HSE06 + SOC run on T2-Al₂C₂Mg, electrons in the conduction band finished: maximum power factor divided by relaxation time at room temperature = 16 ×10¹⁰ W/(m K² s), maximum power factor divided by relaxation time at 600 K = 44 ×10¹⁰ W/(m K² s), maximum power factor divided by relaxation time at 900 K = 78 ×10¹⁰ W/(m K² s)
r2SCAN meta-GGA run on BBe₂Cu (Pnma, orthorhombic) finished: net spin moment = 0.00 Bohr magnetons per atom
r2SCAN meta-GGA run on V2NiRh3 (Cmmm) finished: Im ε_inter at ħω = 0.5 eV = 74, Im ε_inter at ħω = 0.75 eV = 67, Im ε_inter at ħω = 1 eV = 65, Im ε_inter at ħω = 1.25 eV = 68, Im ε_inter at ħω = 1.5 eV = 59, Im ε_inter at ħω = 2 eV = 48
r2SCAN meta-GGA run on Ca₅GaSi₂ (I4/mcm, tetragonal) finished: electric field gradient Vzz at Si = -2.46 ×10²¹ V/m², electric field gradient asymmetry η at the silicon nucleus = 0.81
r2SCAN meta-GGA run on Ba₂F₇In (P2₁/c, monoclinic) finished: average QTAIM atomic volume of Ba = 23.1 Å3, average QTAIM atomic volume of In = 11.2 Å3, average QTAIM atomic volume of F = 14.8 Å3
r2SCAN meta-GGA run on AlNbPt₆ (P4/mmm, tetragonal) finished: Fermi-level density of states = 0.21 per eV per atom
r2SCAN+rVV10 run on Cl₆Ge₂NaTl (C2/c, monoclinic) finished: distance to the convex hull = 37 meV atom⁻¹, cohesive energy (E_coh) = 3.18 eV/atom, density ρ = 3.46 g/cm^3, formation energy E_f calculated with spin–orbit coupling (SOC) = -1.211 eV/atom
r2SCAN meta-GGA run on Ba₂FO₃Sc (P4/nmm, tetragonal) finished: splitting of the top two valence bands = 0.00 eV
r2SCAN meta-GGA run on FLaN (C2/m, monoclinic) finished: density ρ = 6.24 g/cm^3, cohesive energy (E_coh) = 5.90 eV/atom
r2SCAN + SOC run on Sr3ZnPtO6 (R-3c), electrons (remark: The electrons are so heavy that they may hop rather than move in bands, which the calculation assumes) finished: Seebeck coefficient S at T = 900 K and doping concentration 1e+18 cm⁻³ = -889 μV/K, Seebeck coefficient S at T = 900 K and doping concentration 1e+19 cm⁻³ = -691 μV/K, Seebeck coefficient S at T = 900 K and doping concentration 1e+20 cm⁻³ = -493 μV/K, Seebeck coefficient S at T = 900 K and doping concentration 1e+21 cm⁻³ = -293 μV/K
HSE06 hybrid DFT run on AuCl₆Cs₂H (I4/mmm, tetragonal) finished: calculated min. direct gap = 2.79 eV, calculated band gap with SOC = 2.78 eV, calculated smallest same-k valence-to-conduction gap with SOC = 2.80 eV
r2SCAN+U+rVV10 run on Cl₆MoPb (C2/c, monoclinic) finished: effective hole mass along a direction tilted 3° from the normal to the b–c plane = 2.6 m_e, mh* along b = 4.2 m_e, m* of holes at 3° from the c-axis = 21 m_e
r2SCAN+rVV10 run on Rb4KTl3Cl8 (R-3m) finished: average QTAIM atomic volume of Rb = 28.4 Å3, average QTAIM atomic volume of K = 21.9 Å3, average QTAIM atomic volume of Tl = 33.1 Å3, average QTAIM atomic volume of Cl = 37.0 Å3
RPBE run on rutile F₂Zn (P4₂/mnm, tetragonal) finished: lattice parameter along the a axis = 4.898 Å, c lattice constant = 3.206 Å; vs experiment: a = 4.704, c = 3.134 Å (293 K, diffraction)
r2SCAN meta-GGA run on MgPd₈Zn₂ (C2/m, monoclinic) finished: ε1 at 633 nm = -8.6, optical dielectric constant (imaginary part, 633 nm) = 21
TASK run on Cl₂PtTe (P1̄, triclinic), freestanding sheet, 4-layer-thick film finished: surface electron affinity χ = 5.43 eV
r2SCAN+D3(BJ) run on Na2ZrO3 (C2/c) finished: static k value = 7.2
r2SCAN+rVV10 run on BeSb₂Si₂ (C2/c, monoclinic) finished: formation energy from the elements = 0.05 eV/atom
r2SCAN+U run on NiSn3F9 (Cc) finished: average Ni Bader charge = 1.49 e, average Sn Bader charge = 1.82 e, average F Bader charge = -0.77 e
DFT (PBE) run on bcc Fe (Im3̄m, cubic) finished: C33 = 284 GPa, C44 = 105 GPa, C66 = 105 GPa; vs experiment: C44 116 GPa (bcc, 250 K)
r2SCAN meta-GGA run on CuLa₂NiPd (P2₁/m, monoclinic) finished: n(Pd 4d) per atom summed over filled states = 9.3, DOS-weighted average of E − EF over occupied Pd 4d states = -3.30 eV, n(Cu 3d) per atom summed over filled states = 9.7, DOS-weighted average of E − EF over occupied Cu 3d states = -2.75 eV
r2SCAN+U run on Mg₈O₁₆V₅ (C2/m, monoclinic) finished: density ρ = 4.03 g/cm^3, signed distance to the hull of all other phases (positive above) = 104 meV atom⁻¹
PET-OMAD-S (machine-learned potential) run on RhSn₄(110) surface (I4₁/acd, tetragonal), film 8.9 angstroms in thickness finished: surface formation energy = 0.78 J/m^2
r2SCAN+rVV10 run on Cl₆InKTl₂ (R3̄, rhombohedral) finished: calculated min. direct gap = 4.32 eV, calculated band gap with SOC = 4.09 eV
r2SCAN meta-GGA run on AuCV₂ (R3̄m, rhombohedral) finished: average V Bader charge = 1.34 e, average Au Bader charge = -0.86 e, average C Bader charge = -1.83 e
r2SCAN meta-GGA run on HfNb3Cr8 (P3m1) finished: volume scaling exponent of the magnetic moment = 11.6, inverse volume compressibility = 220 GPa
N12 run on RbKSe5 (Cm) finished: calculated electronic band gap = 0.86 eV
r2SCAN meta-GGA run on B₇Na₃O₁₂ (P1̄, triclinic) finished: electron effective mass at 10° from the normal to the ab plane = 0.59 m_e, electron effective mass at 12° from [110] = 0.70 m_e, electron effective mass at 23° from [11̄0] = 0.72 m_e
HSE06 + SOC run on AlBaH₅ (Pna2₁, orthorhombic), electrons in the conduction band finished: Seebeck coefficient S at room temperature and doping concentration 1e+18 cm⁻³ = -621 μV/K, Seebeck coefficient S at room temperature and doping concentration 1e+19 cm⁻³ = -424 μV/K, Seebeck coefficient S at room temperature and doping concentration 1e+20 cm⁻³ = -238 μV/K, Seebeck coefficient S at room temperature and doping concentration 1e+21 cm⁻³ = -88 μV/K
r2SCAN meta-GGA run on Ca₃GaP₃ (Pnma, orthorhombic) finished: average Ca Bader charge = 1.43 e, average Ga Bader charge = 0.70 e, average P Bader charge = -1.67 e
r2SCAN shifted to the HSE06 gap run on LaMgNO (Pca2₁, orthorhombic) finished: static index of refraction (electronic only) = 2.24, high-frequency relative permittivity = 5.00, index of refraction n for 589 nm light = 2.37, birefringence in the long-wavelength limit = 0.088, 589 nm birefringence = 0.148, photon energy hν at the 1 per micron onset of direct absorption = 2.64 eV
r2SCAN+rVV10 run on ClNpSe₂Tl (P2₁/m, monoclinic) finished: V/N = 31.1 Å³/atom